First-principles data

crystal & symmetry & system & functional & remark & result & experiment \\
\hline
InOOH-type ScO2H & - & - & G₀W₀@r²SCAN & - & calculated least direct gap by G0W0 with spin-orbit coupling 7.46 eV; calculated excess of the least direct gap over the band gap by G0W0 with spin-orbit coupling 0.17 eV & - \\
SrAl2O4 & I-4 & - & DFT (r2SCAN) & - & shear modulus 31.6 GPa; Young's modulus 83.1 GPa & - \\
rhombohedral Lu2H3Br2 & R-3m & - & r²SCAN+rVV10 & - & density 7.75 g/cm³; energy above competing phases 191 meV/atom; cohesive energy 3.83 eV/atom; states at Fermi level 0.36 per eV per atom & - \\
orthorhombic Pt2GeSi & Pmc2_1 & - & PET-OMat-S (machine-learned potential) & - & volume 16.1 Å³ per atom & - \\
cubic RhAgS2 & Fd-3m & - & DFT (r2SCAN) & without LO-TO splitting & highest zone-center phonon frequency 320 cm⁻¹ & - \\
trigonal MnSr2LiH6 & P-3m1 & - & hybrid DFT (HSE06) & - & calculated least direct gap 3.20 eV & - \\
NiAs-type CrTe & P63/mmc & (11-20) surface, 8.1 Å film & hybrid DFT (HSE06) & - & calculated band gap 0.00 eV & bulk CrTe (B8_1 (NiAs type), P63/mmc): band gap = 0 eV (metallic, no gap) \\
BeCl2 & P-4m2 & - & r²SCAN+rVV10 & - & volume 19.4 Å³ per atom & BeCl2 (Ibam): volume = 22.58 Å³/atom (diffraction) \\
VMnCo3Sn & P3m1 & - & DFT (r2SCAN) & - & net magnetic moment 1.17 μB per atom & - \\
orthorhombic Ti2ON2 & Ibca & - & r²SCANh & - & calculated least direct gap 1.74 eV; density 4.48 g/cm³ & - \\
trigonal H2Cd2O2BrCl & P3m1 & 3 + 3 superlattice & DFT (LDA) & - & hole mass (harmonic mean over directions) 0.852 m_e & - \\
perovskite-type TaRbO3 & - & - & r²SCAN+rVV10 & - & density 8.01 g/cm³; cohesive energy 6.41 eV/atom & - \\
R8 Si & R-3 & - & DFT (r2SCAN) & - & density 2.57 g/cm³; energy above competing phases 196 meV/atom; cohesive energy 4.47 eV/atom & Si (Fd-3m): cohesive energy = 4.63 eV per atom (0 K); Si (diamond, Fd-3m): density = 2.328 g/cm³ (298 K) \\
orthorhombic TiAlLiO4 & Imma & - & DFT (r2SCAN) & - & density 3.55 g/cm³; energy above competing phases 39 meV/atom; cohesive energy 6.13 eV/atom & - \\
hexagonal Ni2CoSc & P6_3/mmc & - & DFT (r2SCAN) & - & largest atomic moment 1.69 μB; magnetisation 0.40 T; size of the spin polarisation at Fermi level 81 %; lead of parallel spins over the best other order 16 meV per magnetic atom & - \\
monoclinic AlSe & C2/m & 2D form, 1 layer & MACE-MPA-0+D3(BJ) (machine-learned potential) & - & cleavage energy 0.28 J/m² & - \\